r2SCAN with HSE06 band edges gives samarium replacing strontium in SrAlF₅ (P2₁/c, #14) (crystallographic site 4e, x/a = 0.18, y/b = 0.22, z/c = 0.36) (remark: 4f levels left out) a transition level above valence band (+1/0) of 8.63 eV and a transition level below conduction band (+1/0) of 1.19 eV.
r2SCAN+rVV10 gives Y₈GeP₃Te₄ (R3̄m, #166) a reflectance (450 nm) of 31 %, a reflectance (550 nm) of 28 %, a reflectance (633 nm) of 30 % and a reflectance (650 nm) of 31 %.
r2SCAN meta-GGA predicts that SrPd₂Sb (Pnma, #62) has a theoretical band gap with spin-orbit coupling of 0.00 eV.
vdW-DF3-opt2 predicts that Cu2MnIn (Fm-3m) has a formation energy of 0.1 eV/atom.
r2SCAN+rVV10 predicts that Rb₂PtHgH₆ (P3̄m1, #164) has a volume of 22 Å³/atom.
rVV10 gives Mo₂SeTe₃ (Pm, #6) (+1.5% strain applied along the [100] axis) (remark: without LO-TO splitting) a highest zone-center phonon of 291 cm-1.
r2SCAN+U predicts that tetragonal Ca₃Mn₂O₇ has a formation energy of -2.7 eV/atom.
r2SCAN meta-GGA gives RaCu₂O₄ (I4₁/a, #88) an electron mass (in the ab plane) of 7.7 m_e and an electron mass (along c) of 15 m_e.
r2SCAN, from the optical spectrum gives Y₃Pd₆Zn₂ (Im3̄m, #229) a plasma energy of the free electrons of 2.71 eV.
r2SCAN+rVV10 predicts that PtGeSeS2 (C2/m) (remark: without LO-TO splitting) has a highest zone-center phonon of 412 cm-1.
r2SCAN meta-GGA gives orthorhombic Mo₂C a thermal expansion at 300 K (a) of 8.0 ppm/K, a thermal expansion at 300 K (b) of 2.9 ppm/K and a thermal expansion at 300 K (c) of 4.6 ppm/K. When Mo2C (Pbcn) is measured, the linear thermal expansion coefficient is 8 10⁻⁶/K (orthorhombic) and the linear thermal expansion coefficient is 7.8 10⁻⁶/K (β, orthorhombic).
r2SCAN meta-GGA gives LaRhPdAu (Pmmm) a colour CIELAB (L*) of 76, a colour CIELAB (a*) of 1, a colour CIELAB (b*) of 1 and a colour CIELAB (C*) of 1.
r2SCAN+rVV10 predicts that Y5As4Te (C2/m) has a colour CIELAB (L*) of 65, a colour CIELAB (a*) of -3, a colour CIELAB (b*) of -2 and a colour CIELAB (C*) of 3.
AM05 gives hexagonal HoMnO₃ (P6₃cm, #185) (remark: 4f levels left out) a theoretical band gap of 0.6 eV. Measurements on it find an optical gap of 1.35 eV (powder, absorption edge).
r2SCAN meta-GGA gives AcCu2GeSi (I4mm) a volume of 19 Å³/atom.
DFT (PBEsol) gives K2NaP (F-43m) (remark: doubtful) a mean electronic relative permittivity of 6.846 and a long-wavelength refractive index (mean over directions) of 2.616.
r2SCAN+rVV10 predicts that a MgAu(110)/Co₃O₄(110) junction has a shortest distance across of 1.91 Å and an interface dipole of -1.07 eV.
r2SCAN meta-GGA predicts that Ba₄SrSn₅O₁₅ (R3̄m, #166) has a bulk over shear modulus of 1.57, a longitudinal sound speed of 6.51 km/s, a transverse sound speed of 3.82 km/s, a mean sound speed of 4.24 km/s, a Debye temperature of 524 K and a minimum lattice thermal conductivity of 1.4 W/(m K).
r2SCAN shifted to the HSE06 gap predicts that Mg₉Si₅ (R3̄, #148) has a theoretical onset above band gap of 0.43 eV, an onset of direct absorption at 10 per μm of 1.21 eV, a direct absorption at 589 nm of 61 per μm and an efficiency of an ideal solar cell 0.5 μm thick by direct absorption of 8.3 %.
r2SCAN with HSE06 band edges gives a magnesium antisite on the calcium site in Ca₂Mg(PO₄)₂·2H₂O (P1̄, #2) (remark: further charges may be stable) a transition level above valence band (+1/0) of 1.31 eV, a transition level below conduction band (+1/0) of 6.16 eV and a transition level above valence band (0/-2) of 7.32 eV.
r2SCAN meta-GGA gives FeCuSb(100) surface (P4/nmm, #129) (outermost layer FeCuSb, subsurface FeCuSb) a tensile surface stress averaged over directions of 1.0 N/m.
r2SCAN+U predicts that CsCrF₃ (I4/mcm, #140) has an electron density of states mass of 3.8 m_e, an effective density of conduction states at 300 K of 1.8e+20 per cm³, a distance to the next conduction band of its spin of 0.08 eV, a hole mass of 8.5 m_e, a hole density of states mass of 14 m_e and an effective density of valence states at 300 K of 1.3e+21 per cm³.
r2SCAN meta-GGA predicts that RaSr₂₃Zr₄O₃₂ (Cmmm, #65) has a bulk modulus of 91 GPa.
r2SCAN meta-GGA gives Ca3LaMg8 (R3m) a plasma energy of 3.2 eV, a root mean square Fermi speed of 0.42 ×10⁶ m/s, a states of both spins at Fermi level of 0.62 per eV per atom, an electron phonon coupling lambda of 0.27, a transport electron phonon coupling of 0.27 and a phonon energy below which half of the transport coupling lies of 17 meV.